Calculated properties

Crystal & Symmetry & Case & Theory & Theoretical electronic band gap [eV] & experiment \\
\hline
Zn$_2$P$_2$S$_6$ (zinc phosphorus trisulfide) & C2/m & r2SCAN+rVV10 optimized structure & DD-RSH-CAM with spin-orbit coupling & 3.71 & optical gap 3.3 eV (taking the gap as direct, at room temperature, from a Tauc plot of absorption, on a single crystal) \\